At the r2SCAN meta-GGA level, Na₃VO₃S [R3c] shows a specific heat capacity at constant volume cV (T = 298 K) of 0.821 J/g·K. At the r2SCAN meta-GGA level, Pd4CuSb [Cmmm] shows a calculated energy gap including spin-orbit interaction of 0.00 eV. According to r2SCAN+U, the Na₂TiCl₄(010) surface [Pbam] (outermost layer Cl, subsurface Ti, from the bulk band edges) has an E_vac − E_CBM of 2.29 eV. At the r2SCAN meta-GGA level, ZrTi₂Sb₃ [Pmc2₁] shows a Drude plasma frequency of 1.37 eV, a r.m.s. Fermi speed of 2.16 ×10⁵ m/s, a λ × ρ0 of 60.6 ×10⁻¹⁶ Ω m², a minimum plasma frequency of 0.92 eV, a largest principal value of ωp of 1.57 eV and a ρλ product along the best axis of 48.4 ×10⁻¹⁶ Ω m². According to r2SCAN meta-GGA, Rh₂GaB₂ [I4/mmm] has an imaginary part of the interband dielectric function at 3 eV of 14 and an imaginary part of the interband dielectric function at 5 eV of 11. According to r2SCAN meta-GGA, V₄InC₂P [P6̄m2] has a V 3d contribution to N(EF) in states per eV per V atom of 1.03, an In 5s contribution to N(EF) in states per eV per In atom of 0.013, an In 5p contribution to N(EF) in states per eV per In atom of 0.11, a C 2p contribution to N(EF) in states per eV per C atom of 0.043 and a P 3p contribution to N(EF) in states per eV per P atom of 0.049. According to r2SCAN meta-GGA, BiNiO3 [P21/c] has a B0 of 148 GPa. At the DFT (PBEsol) level, zircon-type LuVO₄ [I4₁/amd] (+2.4% uniaxial strain parallel to [001]) (remark: without LO-TO splitting) shows a highest phonon wavenumber at q = 0 (without LO–TO splitting) of 900 1/cm. Measurements on unstrained LuVO4 (I41/amd) find a highest zone-centre phonon of 900 cm⁻¹ (single crystal, polarized micro-Raman spectroscopy). At the r2SCAN+rVV10 with HSE06 band edges level, In2Se3-tet on HfS2 (remark: this method failed a lab check: barrier for holes) shows a valence-band offset (HfS₂ minus In₂Se₃-tet) of -1.322 eV. According to r2SCAN+rVV10, C₅H₁₂N₂O [C2/c] has a mean atoms-in-molecules (AIM) basin volume for C of 7.7 Å3, a mean atoms-in-molecules (AIM) basin volume for H of 6.0 Å3, a mean atoms-in-molecules (AIM) basin volume for O of 16.5 Å3 and a mean atoms-in-molecules (AIM) basin volume for N of 11.1 Å3. At the r2SCAN meta-GGA level, HfTaN₂ [Pbcm] shows a CIE L* of 65, a CIELAB a* (+ red, − green) of -2, a colour coordinate b* of -4 and a CIELAB chroma C* of 4. According to r2SCAN meta-GGA, Cs₂MnH₉ [P6₃/mmc] has a B0 of 17 GPa. At the r2SCAN+SOC level, electrons in KNaSe [Pnma] shows a maximum PF/τ at 300 K of 2.1 ×10¹⁰ W/(m K² s), a maximum PF/τ at 600 K of 5.8 ×10¹⁰ W/(m K² s) and a maximum PF/τ at 900 K of 10 ×10¹⁰ W/(m K² s). According to isotropic Eliashberg theory in r2SCAN, YSc₂Zr₂N₅ [R3m] has a Tc from the isotropic Eliashberg equations using r2SCAN with any SOC correction applied of 1.3 K. According to DD-RSH-CAM, interstitial Li in alpha-MoO3 [Pnma] (remark: further charges may be stable) has a luminescence band width at 300 K for capture of a hole by the defect with charge 0 of 0.71 eV. According to r2SCAN+rVV10, KGaZrBr₆ [P3̄1c] has a hull distance of 56 meV atom⁻¹, a cohesive energy of the solid of 3.53 eV atom⁻¹ and a mass per unit volume of 3.63 g/cm3.